We ran SCAN on ulexite (NaCaB₅O₆(OH)₆·5H₂O) and found that its B0 is 42 GPa.
When rhombohedral Au₃Cu₂ intermetallic (R-3m, No. 166) is calculated with PBEsol, the B0 is 169 GPa.
When Sr3Ga2O6 (R-3c) is calculated with r2SCAN, the B0 is 75 GPa.
We ran HSE06 on orthorhombic tantalum aluminum silicide (Ta₂Al₃Si) (Fmmm, No. 69) and found that its B0 is 115 GPa.
We ran PET-OMat-S (machine-learned potential) on trigonal indium gallium aluminum phosphide (InGa₂Al₃P₆) (P3m1, No. 156) and found that its B0 is 75 GPa.
When monoclinic Sc₆AsS₅ (C2/m, No. 12) is calculated with r2SCAN, the B0 is 103 GPa.
When hexagonal magnesium molybdenum nitride (MgMoN₂) (P6₃/mmc, No. 194) is calculated with r2SCAN, the B0 is 264 GPa.
We ran r2SCAN on orthorhombic titanium niobium antimonide (TiNb₂Sb) (Ama2, No. 40) and found that its B0 is 161 GPa.
We ran r2SCAN+rVV10 on CaLaCuTe2Se (Cmcm) and found that its B0 is 48 GPa.
When orthorhombic As₂O₃ (arsenic trioxide) (Pna2₁, No. 33) is calculated with r2SCAN, the B0 is 13 GPa. In experiments on As2O3 (P21/c), the bulk modulus is 15.4 GPa (fitted together with its high-pressure forms, by compression).
We ran r2SCAN+rVV10 on rhombohedral potassium zinc phosphide (K₄ZnP₂) (R-3m, No. 166) and found that its B0 is 20 GPa.
When LaNiSiN (P4/nmm) is calculated with r2SCAN, the B0 is 148 GPa.
When Ga5Al2As4Sb3 (R3m) is calculated with PET-OMAD-S (machine-learned potential), the B0 is 56 GPa.
When rhombohedral nickel rhodium fluoride (NiRhF₆) (R-3, No. 148) is calculated with r2SCAN+U, the B0 is 45 GPa.
When rhombohedral B₂Al₅As₄Bi₃ (R3m, No. 160) is calculated with PET-OMat-S (machine-learned potential), the B0 is 58 GPa.
When tetragonal Ni₂SrB₂C (I4/mmm, No. 139) is calculated with r2SCAN, the B0 is 151 GPa.